Computed values

1. trigonal ZrW3Al2C2 [P3m1]: PBEsol electron-phonon resistivity at 300 K 26.3 μΩ cm
2. gamma TiAl, +1.5% biaxial strain in the (001) plane: r2SCAN electron-phonon resistivity at 300 K 18.0 μΩ cm [observed: unstrained TiAl (phase not stated): resistivity 48.5 μΩ cm (fused sample)]
3. CsCl-type RuAl, at 10 GPa: r2SCAN electron-phonon resistivity at 300 K 6.0 μΩ cm [observed: RuAl (Pm-3m) at ambient pressure: resistivity 14.3 μΩ cm (polycrystal, 300 K, van der Pauw)]
4. fcc Pd, at 20 GPa: r2SCAN electron-phonon resistivity at 300 K 6.7 μΩ cm [observed: Pd (fcc, Fm-3m) at ambient pressure: resistivity 10.8 μΩ cm (273 K)]
5. α-Ta2C, +3% uniaxial strain along [0001], other dimensions held: PBEsol electron-phonon resistivity at 300 K 16.7 μΩ cm [observed: unstrained Ta2C (P-3m1): resistivity 49 μΩ cm (293 K)]
6. half-Heusler MgNiSb: r2SCAN electron-phonon resistivity at 300 K 8.6 μΩ cm
7. fcc Pt, -1.2% biaxial strain in the (001) plane: r2SCAN electron-phonon resistivity at 300 K 9.8 μΩ cm [observed: unstrained Pt (Fm-3m): resistivity 10.7 μΩ cm (printed as conductivity)]
8. HfZrCO [P3m1]: PBEsol electron-phonon resistivity at 300 K 43.0 μΩ cm